- tetragonal BaNi2As2 (I4/mmm, tetragonal): r²SCAN+rVV10 theoretical energy band gap 0.00 eV; vs experimental value: band gap 0 eV (metallic, no gap)
- antiperovskite FeCo3N: r2SCAN meta-GGA ΔHf -0.01 eV per atom
- zuktamrurite (FeP2), temperature: 600, doping: 21: r2SCAN meta-GGA two-signed Seebeck coefficient at 600 K 0 μV K⁻¹
- Li2SiN2 (I4/mmm), on the lattice of Li2CN2: DFT (PBEsol) conduction-band effective mass 0.29 m_e